{"formula": "Ba4Ag3Sn", "sg": "Pmm2", "xc": "r2SCAN meta-GGA", "energy above hull [meV/atom]": 76, "cohesive energy [eV/atom]": 2.89, "states at Fermi level [per eV per atom]": 0.65, "unenhanced Sommerfeld coefficient [mJ/(mol K²)]": 12.32, "density [g/cm³]": 5.49, "formation energy with spin-orbit coupling [eV/atom]": -0.389}
{"formula": "ZrTiGe2O8", "sg": "Immm", "xc": "PET-OMAD-S (machine-learned potential)", "lowest optical phonon at the zone centre (negative if imaginary) [cm⁻¹]": 72.54, "mean linear thermal expansion coefficient at 300 K [10⁻⁶/K]": 5.127, "mean Grüneisen parameter at 300 K": 1.102, "heat capacity at constant pressure at 300 K [J/(mol K)]": 223.0, "entropy at 298.15 K [J/(mol K)]": 197.4}
{"formula": "hafnium tin carbide MAX phase (Hf2SnC)", "xc": "r2SCAN, harmonic", "vibrational entropy at 298 K by r2SCAN [J/(mol K)]": 120.0, "highest phonon at Γ without the LO shift by r2SCAN [cm⁻¹]": 583, "most imaginary phonon (negative, or 0 if there is none) by r2SCAN [cm⁻¹]": 0, "lowest optical phonon at Γ (negative if imaginary) by r2SCAN [cm⁻¹]": 53, "mean phonon frequency by r2SCAN [cm⁻¹]": 241, "zero-point energy by r2SCAN [meV per atom]": 44.8}
{"formula": "Au4 Ca3 Ga2 In2", "sg": "P-3m1", "xc": "r2SCAN meta-GGA", "energy above hull [meV/atom]": 35, "cohesive energy [eV/atom]": 3.43, "states at Fermi level [per eV per atom]": 0.46, "unenhanced Sommerfeld coefficient [mJ/(mol K²)]": 12.0, "density [g/cm³]": 8.46, "formation energy with spin-orbit coupling [eV/atom]": -0.677}
{"formula": "Al5 Fe6 Ga1", "sg": "Cmmm", "xc": "r2SCAN meta-GGA", "energy above hull [meV/atom]": 0.0, "cohesive energy [eV/atom]": 4.30, "states at Fermi level [per eV per atom]": 0.22, "unenhanced Sommerfeld coefficient [mJ/(mol K²)]": 6.1, "density [g/cm³]": 5.84}
{"formula": "As2 Au1", "sg": "Pa-3", "xc": "r2SCAN meta-GGA", "energy above hull [meV/atom]": 41, "cohesive energy [eV/atom]": 3.05, "states at Fermi level [per eV per atom]": 0.45, "unenhanced Sommerfeld coefficient [mJ/(mol K²)]": 3.21, "density [g/cm³]": 9.42, "formation energy with spin-orbit coupling [eV/atom]": -0.018}
{"formula": "La2 Pt2 Zn15", "sg": "R-3m", "xc": "r2SCAN meta-GGA", "energy above hull [meV/atom]": 35, "cohesive energy [eV/atom]": 2.58, "states at Fermi level [per eV per atom]": 0.36, "unenhanced Sommerfeld coefficient [mJ/(mol K²)]": 16.1, "density [g/cm³]": 8.81, "formation energy with spin-orbit coupling [eV/atom]": -0.401}
{"formula": "Pd3PtAu", "sg": "P21/c", "xc": "r2SCAN meta-GGA", "energy above hull [meV/atom]": 27, "cohesive energy [eV/atom]": 4.32, "states at Fermi level [per eV per atom]": 1.15, "unenhanced Sommerfeld coefficient [mJ/(mol K²)]": 13.60, "density [g/cm³]": 15.24, "formation energy with spin-orbit coupling [eV/atom]": -0.048}
{"formula": "Ag2 Ba1 Cu1 F8", "sg": "I-4", "xc": "r2SCAN meta-GGA", "energy above hull [meV/atom]": 93, "cohesive energy [eV/atom]": 3.65, "states at Fermi level [per eV per atom]": 0.14, "unenhanced Sommerfeld coefficient [mJ/(mol K²)]": 3.8, "density [g/cm³]": 5.64}
{"formula": "Ge2 Ir2 Th1", "sg": "P4/nmm", "xc": "r2SCAN meta-GGA", "energy above hull [meV/atom]": 0.0, "cohesive energy [eV/atom]": 6.48, "states at Fermi level [per eV per atom]": 0.55, "unenhanced Sommerfeld coefficient [mJ/(mol K²)]": 6.55, "density [g/cm³]": 13.78, "formation energy with spin-orbit coupling [eV/atom]": -0.879}
{"formula": "Cu8 Y3 Zn3", "sg": "Immm", "xc": "r2SCAN meta-GGA", "energy above hull [meV/atom]": 34, "cohesive energy [eV/atom]": 3.66, "states at Fermi level [per eV per atom]": 0.49, "unenhanced Sommerfeld coefficient [mJ/(mol K²)]": 16.1, "density [g/cm³]": 7.22}
{"formula": "Mo4 Nb3 W4", "sg": "C2/m", "xc": "r2SCAN meta-GGA", "energy above hull [meV/atom]": 34, "cohesive energy [eV/atom]": 6.76, "states at Fermi level [per eV per atom]": 0.44, "unenhanced Sommerfeld coefficient [mJ/(mol K²)]": 11.6, "density [g/cm³]": 12.96, "formation energy with spin-orbit coupling [eV/atom]": -0.058}
{"formula": "Co1 Si2 Y1", "sg": "Cmcm", "xc": "r2SCAN meta-GGA", "isochoric heat capacity (50 K) [J/(mol K)]": 16.8, "isochoric heat capacity (100 K) [J/(mol K)]": 46.8, "isochoric heat capacity (200 K) [J/(mol K)]": 78.0, "isochoric heat capacity (298 K) [J/(mol K)]": 88.8, "isochoric heat capacity (600 K) [J/(mol K)]": 96.8, "isochoric heat capacity (1000 K) [J/(mol K)]": 98.8}
{"formula": "Gd2 O1 S2", "sg": "P21/c", "xc": "r2SCAN meta-GGA", "vibrational entropy (50 K) [J/(mol K)]": 14.0, "vibrational entropy (100 K) [J/(mol K)]": 46.0, "vibrational entropy (200 K) [J/(mol K)]": 104.0, "vibrational entropy (298 K) [J/(mol K)]": 146.5, "vibrational entropy (600 K) [J/(mol K)]": 228.5, "vibrational entropy (1000 K) [J/(mol K)]": 291.0}
{"formula": "Bi1 Sc3 Te2", "sg": "R-3m", "xc": "r2SCAN, quasi-harmonic to first order, at constant pressure, with the electrons' part, if any", "heat capacity at constant pressure at 300 K by r2SCAN [J/(mol K)]": 148.8}
{"formula": "Ba2Ag4GeBi3", "sg": "P-4m2", "xc": "r2SCAN+rVV10", "energy above hull [meV/atom]": 72, "cohesive energy [eV/atom]": 3.29, "states at Fermi level [per eV per atom]": 0.37, "unenhanced Sommerfeld coefficient [mJ/(mol K²)]": 8.8, "density [g/cm³]": 8.54, "formation energy with spin-orbit coupling [eV/atom]": -0.405}
{"formula": "melt-quenched amorphous In16As7Se77", "xc": "r2SCAN+rVV10", "remark": "a learned potential made the glass", "vibrational entropy at 300 K [k_B per atom]": 5.20, "zero-point energy [meV/atom]": 23.9}
{"formula": "Ba1 Mg10 Zn2", "sg": "Fmmm", "xc": "r2SCAN meta-GGA", "energy above hull [meV/atom]": 33, "cohesive energy [eV/atom]": 1.77, "states at Fermi level [per eV per atom]": 0.39, "unenhanced Sommerfeld coefficient [mJ/(mol K²)]": 11.8, "density [g/cm³]": 2.79}
{"formula": "Pt6 Sb1 Zn1", "sg": "P4/mmm", "xc": "r2SCAN meta-GGA", "energy above hull [meV/atom]": 18, "cohesive energy [eV/atom]": 5.07, "states at Fermi level [per eV per atom]": 0.51, "unenhanced Sommerfeld coefficient [mJ/(mol K²)]": 9.52, "density [g/cm³]": 18.02, "formation energy with spin-orbit coupling [eV/atom]": -0.280}
{"formula": "stannite Cu2HgGeS4", "sg": "I-42m", "xc": "r2SCAN meta-GGA", "vibrational entropy (50 K) [J/(mol K)]": 42.4, "vibrational entropy (100 K) [J/(mol K)]": 102.4, "vibrational entropy (200 K) [J/(mol K)]": 200.0, "vibrational entropy (298 K) [J/(mol K)]": 270.4, "vibrational entropy (600 K) [J/(mol K)]": 403.2, "vibrational entropy (1000 K) [J/(mol K)]": 503.2}
{"formula": "Co4 Ge1 Y1", "sg": "Cmmm", "xc": "r2SCAN meta-GGA", "energy above hull [meV/atom]": 95, "cohesive energy [eV/atom]": 4.72, "states at Fermi level [per eV per atom]": 0.56, "unenhanced Sommerfeld coefficient [mJ/(mol K²)]": 7.86, "density [g/cm³]": 7.60}
{"formula": "Mo1 V1 W2", "sg": "Immm", "xc": "r2SCAN meta-GGA", "energy above hull [meV/atom]": 7, "cohesive energy [eV/atom]": 6.65, "states at Fermi level [per eV per atom]": 0.43, "unenhanced Sommerfeld coefficient [mJ/(mol K²)]": 4.04, "density [g/cm³]": 14.09, "formation energy with spin-orbit coupling [eV/atom]": -0.086}
{"formula": "Hf3SnO8", "sg": "P-43m", "xc": "DFT (PBEsol)", "lowest optical phonon at the zone centre (negative if imaginary) [cm⁻¹]": 115.2, "mean linear thermal expansion coefficient at 300 K [10⁻⁶/K]": 7.266, "mean Grüneisen parameter at 300 K": 1.802, "heat capacity at constant pressure at 300 K [J/(mol K)]": 229.8, "entropy at 298.15 K [J/(mol K)]": 233.3, "experimental value": "Hf3SnO8 (alloy, Pbcn): linear thermal expansion coefficient = 4 10⁻⁶/K (303 to 1073 K, approximate mean over 30 to 800 degC)"}
{"formula": "C15 NbCr2", "sg": "Fd-3m", "xc": "r2SCAN meta-GGA", "lowest optical phonon at the zone centre (negative if imaginary) [cm⁻¹]": 195.6, "mean linear thermal expansion coefficient at 300 K [10⁻⁶/K]": 5.638, "mean Grüneisen parameter at 300 K": 1.468, "heat capacity at constant pressure at 300 K [J/(mol K)]": 70.77, "entropy at 298.15 K [J/(mol K)]": 82.62, "experimental value": "heat capacity = 17.45 cal/(mol K) (298 K), standard entropy = 83.7 J/(mol K) (cubic, 298 K)"}
{"formula": "La3 N1 Rh1 Te1", "sg": "P21/m", "xc": "r2SCAN+rVV10", "energy above hull [meV/atom]": 112, "cohesive energy [eV/atom]": 5.62, "states at Fermi level [per eV per atom]": 0.50, "unenhanced Sommerfeld coefficient [mJ/(mol K²)]": 7.14, "density [g/cm³]": 6.12, "formation energy with spin-orbit coupling [eV/atom]": -1.314}
{"formula": "B1 Co6 Pb1 Sn1", "sg": "P42/mmc", "xc": "PBEsol+DMFT", "electronic heat capacity coefficient γ [mJ/(mol K²)]": 44.271}
{"formula": "Ni9 Ti1 Zn2", "sg": "P4/mmm", "xc": "r2SCAN meta-GGA", "energy above hull [meV/atom]": 6, "cohesive energy [eV/atom]": 4.36, "states at Fermi level [per eV per atom]": 0.59, "unenhanced Sommerfeld coefficient [mJ/(mol K²)]": 16.7, "density [g/cm³]": 8.78}
{"formula": "Ca1 Ga1 Pt2", "sg": "R-3m", "xc": "r2SCAN meta-GGA", "energy above hull [meV/atom]": 0.0, "cohesive energy [eV/atom]": 5.08, "states at Fermi level [per eV per atom]": 0.38, "unenhanced Sommerfeld coefficient [mJ/(mol K²)]": 3.56, "density [g/cm³]": 11.47, "formation energy with spin-orbit coupling [eV/atom]": -0.982}
{"formula": "Sc6RhAg5", "sg": "Cmmm", "xc": "r2SCAN meta-GGA", "energy above hull [meV/atom]": 12, "cohesive energy [eV/atom]": 4.05, "states at Fermi level [per eV per atom]": 0.68, "unenhanced Sommerfeld coefficient [mJ/(mol K²)]": 19.2, "density [g/cm³]": 6.53}
{"formula": "K4Al3Si3O12Cl sodalite", "xc": "r2SCAN meta-GGA", "vibrational entropy (50 K) [J/(mol K)]": 37, "vibrational entropy (100 K) [J/(mol K)]": 129, "vibrational entropy (200 K) [J/(mol K)]": 306, "vibrational entropy (298 K) [J/(mol K)]": 451, "vibrational entropy (600 K) [J/(mol K)]": 773, "vibrational entropy (1000 K) [J/(mol K)]": 1042}
{"formula": "Co1 Sc1 Zn1 Zr1", "sg": "P4mm", "xc": "PBEsol+DMFT", "electronic heat capacity coefficient γ [mJ/(mol K²)]": 14.408}
{"formula": "WNb2O6", "sg": "C222", "xc": "PBEsol+DMFT", "electronic heat capacity coefficient γ [mJ/(mol K²)]": 21.042}